TmRhAl (Pnma) | r2SCAN | energy above hull 0.0 meV/atom | states at Fermi level 0.49 per eV per atom | unenhanced Sommerfeld coefficient 3.51 mJ/(mol K²) | density 9.01 g/cm³
α-Mg2C3 | r2SCAN | volume at 300 K 12.70 Å³/atom | density at 300 K 2.21 g/cm³ | static bulk modulus 94 GPa | bulk modulus at 0 K 91 GPa | bulk modulus at 300 K 90 GPa | heat capacity at constant pressure at 300 K 84.5 J/(mol K); vs experiment: density 2.204 g/cm³ (X-ray); Mg2C3 (C2/m): bulk modulus 103 GPa (powder, X-ray diffraction in a diamond anvil cell)
TaFeCoSi (F-43m) | PBEsol+DMFT | electronic heat capacity coefficient γ 27.796 mJ/(mol K²)
Cu3NiLa3 (Imm2) | r2SCAN | energy above hull 16 meV/atom | cohesive energy 4.21 eV/atom | states at Fermi level 0.79 per eV per atom | unenhanced Sommerfeld coefficient 13.02 mJ/(mol K²) | density 6.89 g/cm³